DFT results

* As1 Cr1 O6 Zn1 (space group P4_2nm): r2SCAN + spin-orbit coupling spin-only magnetisation 0.14 T
* As3 Co2 Mn3 Rh1 (space group Amm2): r2SCAN + spin-orbit coupling spin-only magnetisation 0.91 T
* CoRu3 (space group P-6m2): r2SCAN + spin-orbit coupling spin-only magnetisation 0.39 T
* NiPdPtAu (space group P4mm): r2SCAN + spin-orbit coupling spin-only magnetisation 0.32 T
* CeCrZrO6 (space group P42nm): r2SCAN + spin-orbit coupling spin-only magnetisation 0.21 T
* C14H14MnN2O5S2 (space group C2/c): r2SCAN + spin-orbit coupling spin-only magnetisation 0.15 T
* As1 Fe5 (space group C2/m): r2SCAN + spin-orbit coupling spin-only magnetisation 2.12 T
* MnRuRhSb (space group F-43m): r2SCAN + spin-orbit coupling spin-only magnetisation 0.96 T
* YCo4Sn4Ge2 (space group I-42m): r2SCAN + spin-orbit coupling spin-only magnetisation 0.08 T
* BaFeSi3 (space group I4mm): r2SCAN + spin-orbit coupling spin-only magnetisation 0.23 T
* Al1 Ge1 Ni6 (space group P4/mmm): r2SCAN + spin-orbit coupling spin-only magnetisation 0.17 T
* Ni6GaAl (space group P4/mmm): r2SCAN + spin-orbit coupling spin-only magnetisation 0.25 T
* Co28 Ni1 (space group I-43m): r2SCAN + spin-orbit coupling spin-only magnetisation 1.91 T
* FeCo14Ga (space group Cmmm): r2SCAN + spin-orbit coupling spin-only magnetisation 1.89 T
* Ni3 S4 V1 (space group P-43m): r2SCAN + spin-orbit coupling spin-only magnetisation 0.24 T
* Fe1 Nb4 P1 (space group P4/mcc): r2SCAN + spin-orbit coupling spin-only magnetisation 0.15 T
* Ca1 Co1 Zn1 (space group Cm): r2SCAN + spin-orbit coupling spin-only magnetisation 0.28 T
* Co4 Nb1 Sc3 (space group I4/mmm): r2SCAN + spin-orbit coupling spin-only magnetisation 0.23 T
* Ba1 Cu1 Mn1 Se3 (space group Cmcm): r2SCAN + spin-orbit coupling spin-only magnetisation 0.33 T
* Fe2 Ni1 Rh1 (space group I4/mmm): r2SCAN + spin-orbit coupling spin-only magnetisation 1.84 T
* Cr2 Ni3 Rh3 (space group Pmmm): r2SCAN + spin-orbit coupling spin-only magnetisation 0.23 T
* Ba3 S4 Se3 V2 (space group P6_3): r2SCAN + spin-orbit coupling spin-only magnetisation 0.07 T
* Co7 V3 (space group C2/m): r2SCAN + spin-orbit coupling spin-only magnetisation 0.35 T
* RbTl2VI6 (space group R3): r2SCAN + spin-orbit coupling spin-only magnetisation 0.05 T
* quaternary Heusler CrFeCoGa: r2SCAN + spin-orbit coupling spin-only magnetisation 0.48 T; vs experiment: saturation moment per atom 0.5175 μB (cubic quaternary Heusler, LiMgPdSn type, 8 K, magnetisation isotherm)
* Co3Ge (space group Cmcm): r2SCAN + spin-orbit coupling spin-only magnetisation 1.09 T
* F5 O3 V4 (space group Cm): r2SCAN + spin-orbit coupling spin-only magnetisation 0.77 T
* Cr1 Ga1 Rh1 Zn1 (space group F-43m): r2SCAN + spin-orbit coupling spin-only magnetisation 0.70 T
* Au1 Mn4 Ti5 (space group P4/mmm): r2SCAN + spin-orbit coupling spin-only magnetisation 0.17 T
* Mn3 Ni1 Sc2 (space group P6_3/mmc): r2SCAN + spin-orbit coupling spin-only magnetisation 0.33 T
* Nb1 Ni6 Zn1 (space group P4/mmm): r2SCAN + spin-orbit coupling spin-only magnetisation 0.06 T
* Co1 Ir1 Ni2 Rh1 (space group P2_1/m): r2SCAN + spin-orbit coupling spin-only magnetisation 0.90 T